Computed values

Measurements on LaH2 (Fm-3m) find a resistivity of 30 μΩ cm (295 K). fluorite-type LaH2 [Fm-3m] was studied in DFT-r2SCAN, where its resistivity ρ at 300 K equals 21.7 uOhm cm.